Calculated properties

PtBiSbO6 (space group P-31c)
functional: HSE06 hybrid DFT
calculated Eg: 2.83 eV

SnY2CaO6 (space group R3), (10-10) plane strained biaxially by +1.5%
functional: GW (G0W0@PBE)
calculated Eg: 5.12 eV

SnBaGe (space group P3m1)
functional: HSE06 hybrid DFT
remark: without spin-orbit coupling
calculated Eg: 0.08 eV

AlHgNaCl4 (space group P21/m)
functional: HSE06 hybrid DFT
calculated Eg: 4.07 eV

K3Rb4F8 (space group C2/m)
functional: r2SCAN meta-GGA
calculated Eg: 0.00 eV

Al3BN4 (space group P-43m), under biaxial strain of +1% in the (110) plane, other dimensions fixed
functional: HSE06 hybrid DFT
calculated Eg: 4.54 eV

TiGdO3Cl (space group C2/m)
functional: HSE06 hybrid DFT
calculated Eg: 4.94 eV

Ag2Cu2O2(SeO3) (space group P-1)
functional: r²SCAN+rVV10
calculated Eg: 0.62 eV

TaNO (space group C2/m), (100) plane strained biaxially by +1.6%
functional: DFT (PBEsol)
calculated Eg: 2.00 eV
measured: unstrained TaNO (C2/m): band gap = 2.03 eV (powder, optical)

aluminium antimonide (AlSb)
functional: B3PW91
calculated Eg: 2.20 eV
measured: band gap = 1.62 eV (cubic, 298 K)

Zn3ScLa (space group Cmcm)
functional: r2SCAN meta-GGA
calculated Eg: 0.00 eV

thallium gallium ditelluride (TlGaTe2) (space group C2)
functional: HSE06 hybrid DFT
calculated Eg: 1.49 eV
measured: TlGaTe2 (I4/mcm): band gap = 1.2 eV (indirect)

C15H15N3O2S (space group P-1)
functional: HSE06 hybrid DFT
calculated Eg: 3.28 eV

C16H22N2 (space group P-1)
functional: HSE06 hybrid DFT
calculated Eg: 4.15 eV

SnBe4S4 (space group Cm)
functional: r²SCAN+rVV10
calculated Eg: 0.00 eV

Ag2PdS2 (space group Cmc21), on the lattice of Na2PdS2
functional: HSE06 hybrid DFT
calculated Eg: 0.93 eV

Sn2Pt2NbLa (space group Pmn21)
functional: HSE06 hybrid DFT
calculated Eg: 0.89 eV

Hf2NiGeSi (space group C2/m)
functional: r2SCAN meta-GGA
calculated Eg: 0.00 eV

ZnK2GeO4 (space group I-4)
functional: DD-r²SCANH
calculated Eg: 6.61 eV

L12 Pd3V
functional: HISS
remark: not the ground state
calculated Eg: 0.00 eV

chalcopyrite lithium gallium ditelluride
functional: HSE06 hybrid DFT
calculated Eg: 2.50 eV
measured: band gap = 2.31 eV (chalcopyrite)

C18H14O2S2 (space group P-1), pressure: 4 GPa
functional: HSEsol
calculated Eg: 0.97 eV

Al3P2As (space group C222)
functional: HSE06 hybrid DFT
calculated Eg: 2.04 eV

NdAgCs2Cl6 (space group Fm-3m)
functional: HSE06 hybrid DFT
remark: 4f levels left out
calculated Eg: 5.22 eV

Ag3Na2F8 (space group P-1)
functional: HSE06 hybrid DFT
calculated Eg: 2.72 eV

Hf3Sn (space group Pm-3n)
functional: SCAN+rVV10
calculated Eg: 0.00 eV

bixbyite diindium trioxide, under biaxial strain of +2.4% in the (001) plane, other dimensions fixed
functional: HSE06 hybrid DFT
calculated Eg: 2.29 eV
measured: unstrained In2O3 (bixbyite, Ia-3): band gap = 2.75 eV (indirect)

zincblende beryllium monoxide, pressure: 8 GPa
functional: HSE06 hybrid DFT
calculated Eg: 8.81 eV
measured: BeO (wurtzite, P63mc) at ambient pressure: band gap = 10.5 eV (approximate value)

cubic double perovskite strontium chromium rhenium oxide
functional: HSE06 hybrid DFT
calculated Eg: 0.00 eV
measured: Sr2CrReO6 (Fm-3m): band gap = 0.21 eV (film, optical absorption and electrical transport)

Pa2H4Te3 (space group C2/m)
functional: HSE06 hybrid DFT
calculated Eg: 1.05 eV

MoMnSc2O6 (space group R3)
functional: DFT (PBEsol)
remark: doubtful
calculated Eg: 0.00 eV

TlAgZn7Be7S16 (space group P1)
functional: r²SCANh
calculated Eg: 1.83 eV